[DFT (r2SCAN)] rhombohedral Ag3S3Y [R-3]: magnetic moment = 0.00 μB/atom
[r2SCAN+rVV10] trigonal Cl6HgPaSr [P-31c]: electron effective mass = 30.00 m_e
[DFT (r2SCAN)] monoclinic Al3Ga2Zr [C2/c]: unscreened plasma energy of free electrons = 4.36 eV, least unscreened plasma energy over polarisations = 3.81 eV, lowest plasmon = 15.44 eV, sunlight absorbed by an opaque piece = 35 %, daylight through a 10 nm film = 12 %, width of hyperbolic range = 0.00 eV
[r2SCAN+rVV10] film of Mg (0001) on TaN-terminated Ta2N (−12−11): work of separation = 2.49 J/m², work of adhesion (at most twice the metal's surface energy) = 1.33 J/m², contact angle = 0 degrees, spacing = 2.21 Å
[DFT (r2SCAN)] BaY2F8 [C2/m], at 300 K: frequency below which heat is carried (50%) = 62 cm-1, frequency below which heat is carried (90%) = 243 cm-1
[DFT (r2SCAN)] monoclinic S2SeTa2 [P2_1/m], (10-1) slab: surface energy = 0.23 J/m2
[DFT (r2SCAN)] tetragonal CdZr [P4/nmm]: bulk modulus = 87 GPa
[hybrid DFT (HSE06)] Ge2SeS [R3m]: calculated least direct gap = 0.93 eV [measured: Ge2SeS (alloy, Pnma): smallest direct gap = 1.38 eV (polarised absorption and photoreflectance)]
[DFT (r2SCAN)] GaAlO3 [Pna21]: refractive indices for light polarised (along a) = 1.858, refractive indices for light polarised (along b) = 1.849, refractive indices for light polarised (along c) = 1.852
[DFT (r2SCAN)] monoclinic PS2Sc6Te3 [C2/m]: calculated band gap = 0.00 eV
[r2SCAN+rVV10] monoclinic S4SiSn2 [P2_1/c]: formation energy = -0.62 eV/atom
[DFT (r2SCAN)] tetragonal PdPtTaTi [P4mm]: width of hyperbolic range = 0.00 eV, mean interband ε2 from 800 to 2500 nm = 39